crystal  space group  case  method  result  observed
CaAgCdSi2  I-4m2, tetragonal  -  r²SCAN  frequency of the lowest Γ-point optical mode (negative values denote imaginary frequencies) 82.27 cm-1  -
Ti2CoAl3  R-3m, rhombohedral  -  SevenNet-0 (machine-learned potential)  frequency of the lowest Γ-point optical mode (negative values denote imaginary frequencies) 31.52 cm-1  -
CsMgAgS2  Cmme  -1.5% biaxial strain in the (010) plane  r²SCAN  frequency of the lowest Γ-point optical mode (negative values denote imaginary frequencies) 32.17 cm-1  -
BaN6  Fddd, orthorhombic  -  PBEsol  frequency of the lowest Γ-point optical mode (negative values denote imaginary frequencies) 51.00 cm-1; ⟨ε_∞⟩ 3.067; long-wavelength refractive index n_∞ averaged over polarisation directions 1.751  -
SnSi4Ge2C  Cm, monoclinic  -1.5% biaxial strain in the (001) plane  PET-OMat-S (machine-learned potential)  frequency of the lowest Γ-point optical mode (negative values denote imaginary frequencies) 54.98 cm-1  -
CaSr2As2  P-3m1, trigonal  -  PET-MAD-S 1.6 (machine-learned potential)  frequency of the lowest Γ-point optical mode (negative values denote imaginary frequencies) 88.45 cm-1  -
brookite TiO2  Pbca, orthorhombic  +2.25% shear strain between [100] and [001]  rigid-ion Morse (force field)  frequency of the lowest Γ-point optical mode (negative values denote imaginary frequencies) 148.9 cm-1  -
YHf2N3  P-3m1  +2% uniaxial strain along [0001], other dimensions held  PBEsol  frequency of the lowest Γ-point optical mode (negative values denote imaginary frequencies) 97.41 cm-1  -
Ba2Y2LiAg3  I4mm  -1.5% uniaxial strain along [001]  MACE-MPA-0 (machine-learned potential)  frequency of the lowest Γ-point optical mode (negative values denote imaginary frequencies) 40.65 cm-1  -
β-Si3N4  -  -1% uniaxial strain along [0001]  r²SCAN  frequency of the lowest Γ-point optical mode (negative values denote imaginary frequencies) 186.9 cm-1; mean κ_lat (T = 300 K) 196.4 W/(m·K); κ_L perpendicular to c at 300 K 134.1 W/(m·K); lattice thermal conductivity κ_L along c at 300 K 321.2 W/(m·K); directionally averaged lattice thermal conductivity at 300 K without isotope scattering 206.8 W/(m·K)  unstrained Si3N4 (P63/m): thermal conductivity = 30 W/(m K) (ceramic, hot-pressed with sintering aids), thermal conductivity = 69 W/(m K) (in the basal plane, 300 K), thermal conductivity = 180 W/(m K) (along c, 300 K)
Cd2Hg2S3Se  Pmm2  -  PET-MAD-S 1.6 (machine-learned potential)  frequency of the lowest Γ-point optical mode (negative values denote imaginary frequencies) 20.67 cm-1; mean κ_lat (T = 300 K) 0.763 W/(m·K); directionally averaged lattice thermal conductivity at 300 K without isotope scattering 0.768 W/(m·K)  -
In4GaN5  R-3m  -  PET-MAD-S 1.6 (machine-learned potential)  frequency of the lowest Γ-point optical mode (negative values denote imaginary frequencies) 73.95 cm-1  -
LiPF6  Fm-3m  -  r²SCAN  frequency of the lowest Γ-point optical mode (negative values denote imaginary frequencies) -60.07 cm-1  -
Zr2AlSi2  C2/c, monoclinic  -  PBEsol  frequency of the lowest Γ-point optical mode (negative values denote imaginary frequencies) 131.2 cm-1; electron-phonon coupling constant λ 0.371; electronic mean free path ℓ at 300 K 6.230 nm  -
InGa2Al3As6  P3m1, trigonal  +4.5% biaxial strain in the (0001) plane  r²SCAN  frequency of the lowest Γ-point optical mode (negative values denote imaginary frequencies) 36.64 cm-1  -
MoTiSn2Se8  C2/m, monoclinic  -  PET-OMat-S (machine-learned potential)  frequency of the lowest Γ-point optical mode (negative values denote imaginary frequencies) -85.57 cm-1  -